First-principles data

compound; symmetry; case; method; volume [Å³/atom]; measured
Sc2InGaO6; R3; +1.5% uniaxial strain along [11-20]; MACE-MPA-0 (machine-learned potential); 11.9; -
Re3Se2Te4; P-6m2; -; r2SCAN+rVV10; 25.1; -
C5H16Cl2O9P2Zn; P-1; -; r2SCAN+rVV10; 9.8; volume 10.27 Å³/atom (120 K, diffraction)
rock-salt SrO; Fm-3m; -; PET-OMat-S (machine-learned potential); 17.6; volume 14.99 Å³/atom (diffraction)
monoclinic Li5UO5; C2/m; -; r2SCAN+U; 11.2; -
tetragonal ordered Sr0.5Ca0.5O; P4/mmm; -; r²SCAN; 15.6; -
tetragonal ZrTaV2GeSi; P4mm; 1:1 superlattice; GGA-PBEsol; 15.4; -
orthorhombic FeH2Cl2; Cccm; -; r2SCAN+U+rVV10; 18.9; -